First-principles data

| crystal | symmetry | case | method | remark | result | lab value |
|---|---|---|---|---|---|---|
| Sc(NH3)(NH2)F2 | P21/c | - | r²SCAN+rVV10 | - | conduction-band effective mass 15° off the bc-plane normal 7.0 m_e; electron effective mass along [010] 11 m_e; electron effective mass at 15° from the c axis 18 m_e | - |
| MgPt6Al | P4/mmm | - | r²SCAN | - | elastic shear modulus 91.5 GPa; Young's modulus E 242 GPa; Poisson's ratio ν 0.32; theoretical density 17 g/cm^3; bulk modulus under hydrostatic loading 226 GPa; universal anisotropy index A^U 0.50 | - |
| GaAs0.0625Sb0.9375/InAs0.9375Sb0.0625 on GaSb(110) | - | - | HSE06 + spin-orbit coupling | - | conduction band offset Ec(second layer) − Ec(first layer) -0.781 eV; valence band offset Ev(first layer) − Ev(second layer) 0.509 eV; calculated band gap of the first layer 0.481 eV; calculated band gap of the second layer 0.209 eV | - |
| NiPd6Cu2 | Fmmm | - | r²SCAN | - | ρλ along the worst axis 12.1 ×10⁻¹⁶ Ω m²; current spin polarization 24 % | - |
| film of Pa-3 RuTe2(110) on Pm-3m K3AuO(110) | - | - | r²SCAN+rVV10 with HSE06 band edges | - | valence band offset Ev(film) − Ev(substrate) -0.10 eV; conduction band offset Ec(film) − Ec(substrate) -0.81 eV | - |
| Ba4PtTi2O10 | Cmce | holes | HSE06 + spin-orbit coupling | The holes are so heavy that they may hop rather than move in bands, which the calculation assumes | thermoelectric power (TEP) at 600 K with doping of 1e+18 per cubic centimetre 753 μV K⁻¹; thermoelectric power (TEP) at 600 K with doping of 1e+19 per cubic centimetre 555 μV K⁻¹; thermoelectric power (TEP) at 600 K with doping of 1e+20 per cubic centimetre 356 μV K⁻¹; thermoelectric power (TEP) at 600 K with doping of 1e+21 per cubic centimetre 151 μV K⁻¹ | - |
| YAlGe | Cmcm | - | r²SCAN | - | incompressibility 88 GPa | - |
| MnNiCl6 | P-31m | - | PBEsol+DMFT | - | long-time d-shell moment in the paramagnet (maximum over sites) 3.164 μ_B; maximum equal-time d-shell moment 3.358 μ_B | - |
| V6CrPt | Amm2 | - | r²SCAN | - | electronic DOS at the Fermi energy 0.70 per eV per atom | - |
| CaAu2Al3 | C2/m | - | r²SCAN | - | electronic DOS at the Fermi energy 0.39 per eV per atom | - |
| C10H10ClFN2OS | P-1 | - | r²SCAN+rVV10 | - | atomic volume 10.2 Å3/atom | - |
| Ca2Pt4Ga3Si | P-4m2 | - | r²SCAN | - | imaginary part of the interband dielectric function at 0.5 eV 85; imaginary part of the interband dielectric function at 0.75 eV 53; imaginary part of the interband dielectric function at 1 eV 50; imaginary part of the interband dielectric function at 1.25 eV 43; imaginary part of the interband dielectric function at 1.5 eV 31; imaginary part of the interband dielectric function at 2 eV 16 | - |
| La2RhZn3Ga4 | P-4m2 | - | r²SCAN | - | average Bader charge of La 1.50 e; average Bader charge of Rh -0.97 e; average Bader charge of Zn -0.30 e; average Bader charge of Ga -0.28 e | - |
| CsSrH2F | P4/mmm | under an applied pressure of 1.5 GPa | DD-r²SCANH+SOC | - | calculated direct band gap 5.316 eV | - |
| Ac2CuNiO6 | Fm-3m | - | r²SCAN+U | - | heat of formation -2.40 eV/atom | - |
| D019 Mn3Ge | - | Ag_Ge, 1/6 substitution | r²SCAN | - | substitution energy E_sub 1.13 eV | - |
| La3MnBi5 | P63/mcm | - | r²SCAN | - | heat of formation -0.83 eV/atom | - |
| Si0.5Ge0.5/Si(110) heterojunction with O incorporated interstitially at the interface | - | areal density 1.19 × 10¹⁴ cm⁻² | r²SCAN | the alloy is an ordered stand-in | energy of an interstitial in bulk Si relative to the main interface site 0.19 eV; E(interstitial at interface) − E(main interface site) 0.00 eV; energy change on moving from the main interface site to an interstitial site in the interior of Si0.5Ge0.5 -0.02 eV | - |
| Ba2PbF6 | Immm | +1.6% biaxial strain in the (010) plane | HSE06 | - | calculated direct band gap 6.704 eV; E_strain 3.068 meV per atom; average in-plane normal stress (+ tensile, − compressive) 1.595 GPa | - |
| monoclinic aluminum orthoniobate | C2/m | Nb 3d5/2 core level | HSE06 | - | binding energy relative to the valence band maximum 202.88 eV | - |
| La3Pt2Ge2 | Immm | - | vdW-DF-cx | - | electronic DOS in a window of about ±0.2 eV centered on the Fermi energy 0.811 states/eV per atom | - |
| Mn6RuRh | P4/mmm | - | r²SCAN | - | average Bader charge of Mn 0.37 e; average Bader charge of Ru -1.07 e; average Bader charge of Rh -1.18 e | - |
| Zr4AlN2 | Cmcm | P substituting for N, 25% P | HSE06 | - | electronic DOS in a window of about ±0.4 eV centered on the Fermi energy 0.321 states/eV per atom | - |
| Zr6Al4N3 | Cmcm | - | LDA | - | calculated VBM–CBM gap 0.00 eV | - |
| LiMnPaS4 | Imma | - | r²SCAN shifted to the HSE06 gap | - | n∞ 2.46; clamped-ion dielectric permittivity ε(∞) 6.05; 589 nm refractive index 2.76; zero-frequency electronic birefringence Δn(0) 0.164; birefringence at 589 nm 0.212; photon energy hν at the 1 per micron onset of direct absorption 2.25 eV | - |
| SrBe2MnF8 | C2/m | - | HSE06 | - | calculated smallest direct gap 6.04 eV | - |
| Au(SeO3)Cl | P-1 | N_O, crystallographic site 2i, (x, y, z) = (0.09, 0.0, 0.68) | HSE06 | - | ε(0/1-) − Ev 2.30 eV; Ec − ε(0/1-) 0.46 eV | - |
| BaYLiTe3 | P21/m | keeping the BaYLiSe3 lattice | HSE06 | - | calculated VBM–CBM gap 0.91 eV | - |
| GePb3C3Sn | R3m | - | PET-OMAD-S (machine-learned potential) | - | lowest zone-centre optic mode frequency (negative when imaginary) 16.86 cm⁻¹ | - |
| 1T-titanium(IV) selenide | - | - | r²SCAN+rVV10 | - | K/μ 1.46; speed of sound (longitudinal) 3.69 km/s; vt 2.21 km/s; mean sound velocity vm 2.44 km/s; T_Debye 260 K; κL,min 0.57 W/(m·K) | Debye temperature = 244 K (hexagonal layered, charge density wave state, ceramic, calorimetric, low-temperature heat capacity fit) |
| BiPdTe | Pmn21 | - | r²SCAN+rVV10 | - | volume-normalized absorption cross section of a small nanosphere in water (400–700 nm) 15 μm²/μm³; volume-normalized absorption cross section of a small nanosphere in water (700–1350 nm) 4.9 μm²/μm³ | - |
| CaPd2Zn10 | Fmmm | - | r²SCAN | - | atomic volume 15.7 Å3/atom | - |